Calculated properties

Lu$_{2}$O$_{6}$W in P2/c, No. 13 was studied in r2SCAN, where its maximum phonon wavenumber equals 862 cm⁻¹, its highest zone-center longitudinal optical phonon frequency equals 862 cm⁻¹, its average phonon frequency ⟨ω⟩ equals 361 cm⁻¹, its Debye temperature from the first moment of the phonon density of states equals 692 K, its widest gap in the phonon density of states equals 19 cm⁻¹ and its ZPVE equals 67.1 meV per atom. Within r2SCAN, CaCo2Si3 in I4/mmm is found to have a heat of formation of -0.37 eV atom⁻¹. Within r²SCAN+rVV10, BrPSrYb in R3m, No. 160 is found to have a heat of formation of -1.79 eV atom⁻¹. Cr$_{3}$Ir$_{13}$ in Amm2, No. 38 was studied in r²SCAN+rVV10 (remark: doubtful), where its magnetic moment per atom equals 0.34 μ_B/atom. Within r²SCAN+rVV10 shifted to the HSE06 gap, Cl$_{8}$K$_{2}$Pu$_{3}$ in C2/m, No. 12 is found to have a refractive index at 589 nm at 3° to the c axis of 1.30, a refractive index n$_{b}$ at 589 nm of 1.26 and a n(589 nm) nearly ⊥ bc of 1.88. Within r²SCAN + spin-orbit coupling, holes in AgCd$_{2}$InSe$_{4}$ in I-42m, No. 121 (remark: The undoped crystal's own electrons and holes change the coefficient by 10 μV/K or more up to 10¹⁹ per cm³ at 900 K, and the second set's often at heavier doping and lower temperature too. Those values hang on the gap, and on giving electrons and holes the same relaxation time. r2SCAN usually makes a gap too narrow. HSE06 gives these bands a gap of 1.13 eV) is found to have a S at carrier concentration 1e+18 cm⁻³ and T = 300 K of 468 uV/K, a S at carrier concentration 1e+19 cm⁻³ and T = 300 K of 282 uV/K, a S at carrier concentration 1e+20 cm⁻³ and T = 300 K of 140 uV/K and a S at carrier concentration 1e+21 cm⁻³ and T = 300 K of 56 uV/K. Within r²SCAN with HSE06 band edges, a H monovacancy in Ca$_{7}$Ge$_{3}$H$_{3}$Li in Pnma, No. 62 (4c site (0.25, 0.25, 0.04)) is found to have a ZPL (e⁻ capture at q = +1) of 0.78 eV, a relaxation energy E$_{rel}$ (electron capture, initial charge +1) of 0.26 eV, an average phonon energy ⟨ħω⟩ for electron trapping at a defect of charge +1 of 36 meV, a Huang–Rhys factor S (lower bound, electron capture, q = +1) of 7.3, a classical barrier height E$_{b}$ for radiationless electron capture at defect charge +1 of 0.26 eV and an emission peak energy for radiative electron capture in charge state +1 of 0.52 eV. Within r²SCAN+rVV10, P42/mnm MgF2(100) on P-4m2 HgCdTe2(001) [zincblende (100)] is found to have an ideal work of separation (W$_{sep}$) of 0.313 J/m², a minimum atom–atom distance between film and substrate of 3.01 Å and an interface dipole potential step ΔV of 0.452 eV. Within LDA, Ga$_{2}$LaY in P4/mmm, No. 123 is found to have a D(E) averaged from about 0.2 eV below to about 0.2 eV above E$_{F}$ of 0.570 states/eV per atom and a mean magnitude of the group velocity on the Fermi surface of 3.981 10⁵ m/s. Within derived from diffusion Monte Carlo on cohesion (with LDA's fixed nodes) and from the RPA on formation and cohesion (on r²SCAN's orbitals), B$_{2}$CS$_{2}$Si in R3m, No. 160 is found to have a RPA underestimate of E$_{coh}$ of 0.35 eV atom⁻¹. Within r2SCAN, CaPt$_{2}$Zn$_{3}$ in P6/mmm, No. 191 is found to have a hyperbolic window width of 0.00 eV and an average imaginary part of the interband relative permittivity (800–2500 nm) of 38. AgRhS2 in R3m (element: Ag) was studied in r²SCAN+rVV10, where its minimum r2SCAN+vdW frequency of the Γ-point optical and cell-doubling zone-boundary phonons equals -14 cm⁻¹. Within r2SCAN, AsIn$_{3}$S$_{2}$ in Immm, No. 71 is found to have an indium 5s density of states at the Fermi energy per eV per indium atom of 0.22, an indium 5p density of states at the Fermi energy per eV per indium atom of 0.10, an arsenic 4s density of states at the Fermi energy per eV per arsenic atom of 0.029, an arsenic 4p density of states at the Fermi energy per eV per arsenic atom of 0.18 and a sulfur 3p density of states at the Fermi energy per eV per sulfur atom of 0.15. GeLaRhY in Amm2, No. 38 was studied in r2SCAN, where its plasma frequency ω$_{p}$ equals 2.81 eV, its root-mean-square Fermi velocity equals 3.39 ×10⁵ m/s, its resistivity–mean free path product (ρλ) equals 22.5 ×10⁻¹⁶ Ω m², its plasma frequency along the direction where it is lowest equals 2.29 eV, its highest plasma frequency ω$_{p}$ in any direction equals 3.26 eV and its ρ × λ (best axis) equals 17.2 ×10⁻¹⁶ Ω m². Fe$_{4}$Zn$_{5}$ in I4/mmm, No. 139 was studied in r2SCAN, where its width of the hyperbolic energy window equals 0.00 eV, its chroma C* equals 6, its lightness index L* equals 79, its a* (redness/greenness) equals 0.00, its CIE b* equals 6 and its lowest principal plasma energy equals 6.31 eV. CrB-type BMo was studied in r2SCAN, where its product of resistivity and electron mean free path along the least favourable axis equals 9.27 ×10⁻¹⁶ Ω m². a-Hf$_{18.5}$Si$_{10.3}$Lu$_{5.5}$O$_{65.8}$ was studied in r²SCAN with HSE06's shift (remark: a learned potential made the glass), where its calculated Tauc gap energy E$_{T}$ equals 5.730 eV and its index of refraction at 633 nm equals 1.910. Within r²SCAN+U and HSE06, triple perovskite NiO$_{9}$Sr$_{3}$Ta$_{2}$ is found to have a highest polar longitudinal optical phonon frequency of 878 cm⁻¹. Ga$_{2}$Ta$_{3}$ in P4/mbm, No. 127 was studied in r2SCAN, where its tantalum 5d density of states at the Fermi energy per eV per tantalum atom equals 0.43, its gallium 4s density of states at the Fermi energy per eV per gallium atom equals 0.004 and its gallium 4p density of states at the Fermi energy per eV per gallium atom equals 0.070. Within r2SCAN, L-FMg$_{2}$N is found to have a volume per atom of 10.9 A^3/atom. In experiments on FMg2N (I41/amd), the volume is 11.00 Å³/atom (diffraction). scheelite-type AsBiO$_{4}$ was studied in HSE06, where its calculated smallest direct gap equals 4.55 eV, its calculated band gap in the presence of spin-orbit coupling equals 3.84 eV and its calculated smallest direct gap including spin–orbit coupling (SOC) equals 3.98 eV. Within r²SCAN+rVV10, RbAg2HfBr8 in P-1 is found to have an occupied Br 4p band center relative to the Fermi level of -2.39 eV. Co$_{7}$Pd in P-6m2, No. 187 (+1% (10-10) biaxial strain) was studied in r2SCAN, where its D(E) averaged from about 0.2 eV below to about 0.2 eV above E$_{F}$ equals 0.783 states/eV per atom, its spin polarization P close to the Fermi level equals -68.36 % and its largest local magnetic moment (spin contribution) equals 1.904 μB. Cr6S in P-31m was studied in r²SCAN+rVV10, where its heat of formation equals 0.58 eV atom⁻¹.